Calculated properties

Calculations on cubic antiperovskite Ca3GeO [Pm-3m] (+2% biaxial strain in the (001) plane) with hybrid DFT (HSE06) yield a calculated E_g of 0.38 eV. Measurements on unstrained Ca3GeO (Imma) find a band gap of 0.8 eV (powder, diffuse reflectance).
Calculations on tetragonal W₆MoTa [P4/mmm] with MACE-MPA-0 (machine-learned potential) yield a bulk modulus of 350 GPa.